We ran r²SCAN+rVV10 on Au4Sc3Na2 (space group I4/mmm) and found that its ΔEf is -0.63 eV atom⁻¹.

When Be2W (space group Fd-3m) is calculated with DFT (r2SCAN), the ΔEf is -0.32 eV atom⁻¹.

When V2Ni5O8F4 (space group P-1) is calculated with r²SCAN+rVV10, the ΔEf is -2.07 eV atom⁻¹.

When EuZrB2O6 (space group R-3c) is calculated with DFT (r2SCAN), the ΔEf is -3.14 eV atom⁻¹.

When InGaSe2 (space group R3m) is calculated with DFT (r2SCAN), the ΔEf is -0.66 eV atom⁻¹.

When Be2ZrF8 (space group I4/m) is calculated with r²SCAN0, the ΔEf is -3.79 eV atom⁻¹.

We ran r²SCAN+rVV10 on SnGeS4 (space group C2/m) and found that its ΔEf is -0.41 eV atom⁻¹.

We ran DFT (r2SCAN) on AuPd2RbO4 (space group I4/mmm) (no spin) and found that its ΔEf is -0.59 eV atom⁻¹.

We ran DFT (r2SCAN) on LaMgIrIn3 (space group Cmcm) and found that its ΔEf is -0.52 eV atom⁻¹.

When LiOH·4H2O (space group P1) is calculated with r²SCAN+D4, the ΔEf is -1.16 eV atom⁻¹.

When orthorhombic PdS2 (space group Pbca) is calculated with DFT (LDA) (remark: doubtful: it includes the strain energy of another functional's geometry), the ΔEf is -0.42 eV atom⁻¹. Measurements on it find a formation enthalpy of -81 kJ/mol, or -0.28 eV/atom (298 K, thermochemical tables).

We ran DFT (r2SCAN) on LaSrH5 (space group P4/mmm) and found that its ΔEf is -0.62 eV atom⁻¹.

When Re3Se4Cl (space group P-1) is calculated with DFT (PBE), the ΔEf is -0.50 eV atom⁻¹.

When VCuO3 (space group Im-3) is calculated with DFT (r2SCAN), the ΔEf is -1.84 eV atom⁻¹.

When Rb2TcOF4 (space group Cmc21) is calculated with DFT (r2SCAN), the ΔEf is -2.53 eV atom⁻¹.

When Ba2La6O11 (space group P-3m1) is calculated with r²SCAN+rVV10, the ΔEf is -3.54 eV atom⁻¹.